Calculated properties

Ba3Zn2Ga3 (Cmcm) / r2SCAN / electrons per atom (filled shells, Ba 5p) 6.0 / band centre from the Fermi level (filled shells, Ba 5p) -14.01 eV / electrons per atom (filled shells, Zn 3d) 10 / band centre from the Fermi level (filled shells, Zn 3d) -7.25 eV / electrons per atom (filled shells, Ga 4s) 1.6 / band centre from the Fermi level (filled shells, Ga 4s) -5.68 eV
La11Au12Bi16As (P1, No. 1) / PBEsol / bulk modulus 69 GPa
Ca2Pt3Au4 (Fmmm) / r2SCAN / permittivity at 633 nm (ε1) -5.8 / permittivity at 633 nm (ε2) 20
Al2SbAs (P4/mmm, No. 123), under uniaxial strain of +1.2% in the [110] direction / TM / volume 20.5 Å³/atom
BaSnTe2 (P2_1/c, No. 14) / r2SCAN+rVV10 shifted to the HSE06 gap / theoretical onset above band gap 0.11 eV / onset of direct absorption at 10 per μm 2.11 eV / efficiency of an ideal solar cell 0.5 μm thick by direct absorption 21.2 %
ZrTi2N (Cmmm, No. 65) / r2SCAN / net magnetic moment 0.00 μB/atom
ZnGa3ON3 (P1), Mn on Zn's site, site 1a at 0.49 0.5 0.5 / r2SCAN with HSE06 band edges / zero phonon line (hole capture at charge 0) 1.38 eV / relaxation energy (hole capture at charge 0) 0.53 eV / mean phonon energy (hole capture at charge 0) 61 meV / lower bound on the Huang Rhys factor (hole capture at charge 0) 8.6 / classical barrier to nonradiative capture (hole capture at charge 0) 0.35 eV / emission peak if radiative (hole capture at charge 0) 0.85 eV
CH3Cl (Cmc2_1, No. 36), P = 1.5 GPa / vdW-DF3-opt2 / volume 10.1 Å³/atom
BaCaPdAu (R3m, No. 160) / r2SCAN / unscreened plasma energy of free electrons 3.53 eV / least unscreened plasma energy over polarisations 3.39 eV / lowest plasmon 7.78 eV / plasmonic quality −ε1/ε2 at 633 nm 0.42 / sunlight absorbed by an opaque piece 47 % / daylight through a 10 nm film 43 %
Ac(HSO4)3 (P6_3, No. 173) / r2SCAN / volume 12.8 Å³/atom
Mg2HgSe3 (Cc, No. 9) / r2SCAN + SOC / undoped Seebeck coefficient with scattering by density of states (900 K) -924 μV/K
C16H11OCl (P1) / r2SCAN+rVV10 / nearest neighbours (C–H) 1.08 Å / nearest neighbours (C–O) 1.23 Å / nearest neighbours (C–C) 1.35 Å / nearest neighbours (C–Cl) 1.74 Å
Ag3Al/a-HfO2 / r2SCAN with HSE06 band edges (remark: a learned potential made the glass; doubtful) / hole barrier 4.02 eV
TiCu2 (Fd-3m, No. 227) / PBEsol / density of states within about 0.4 eV of the Fermi level 1.135 states/eV per atom / spin polarisation near the Fermi level 34.81 % / largest spin moment on one atom 1.209 μB
ScNi (Pm-3m, No. 221) / revTPSS / formation energy -0.45 eV/atom; vs experiment: formation enthalpy -0.463 eV per atom (by direct synthesis calorimetry)
La2ScSi2 (Immm, No. 71) / HSE06 (remark: without LO-TO splitting) / highest zone-center phonon frequency 292 cm-1